Simulation summary

Within r²SCAN+rVV10 with HSE06 band edges, orthorhombic AlGaN2 (100) [wurtzite (11-20)] with a hexagonal WSe2 (0001) overlayer is found to have a valence offset (film less substrate) of 1.62 eV and a conduction offset (film less substrate) of -1.35 eV.
Ir5Sc4Ca (P4/mmm) was studied in r2SCAN, where its interband ε2 (3 eV) equals 5.4 and its interband ε2 (5 eV) equals 16.
AlAuSr2 (R3m) (at the lattice parameters of Sr2PdAl) was studied in HSE06, where its density of states within about 0.2 eV of the Fermi level equals 0.757 states/eV per atom and its mean Fermi velocity equals 4.150 10⁵ m/s.
TiHfON2 (I4mm) was studied in r2SCAN, where its shear modulus equals 45.5 GPa, its Young's modulus equals 125 GPa, its Poisson ratio equals 0.38, its density equals 5.73 g/cm³, its hydrostatic bulk modulus equals 169 GPa and its universal anisotropy index equals 3.3.
1T-TaS2 (P-3m1) was studied in r²SCAN+rVV10, where its unscreened plasma energy of free electrons equals 4.74 eV, its least unscreened plasma energy over polarisations equals 1.83 eV, its lowest plasmon equals 21.71 eV, its interband onset equals 0.68 eV, its plasmonic quality −ε1/ε2 at 633 nm equals 0.12 and its sunlight absorbed by an opaque piece equals 55 %. In experiments on TaS2 (P63/mmc), the plasma energy is 2.98 eV (single crystal, in the basal plane, in-plane reflectivity).
CsNH2 (P1) was studied in r²SCAN shifted to the HSE06 gap, where its refractive index at 589 nm (at 23° from a) equals 1.63, its refractive index at 589 nm (at 43° from b) equals 1.66 and its refractive index at 589 nm (at 54° from c) equals 1.72.
InTlFr2Cl6 (Fm-3m) was studied in PBEsol (remark: without LO-TO splitting), where its highest zone-center phonon equals 273 cm⁻¹.
Within r2SCAN, Ir2La3Si2 (Cmcm) is found to have a nearest neighbours (Ir–Si) of 2.47 Å and a nearest neighbours (La–Ir) of 3.03 Å.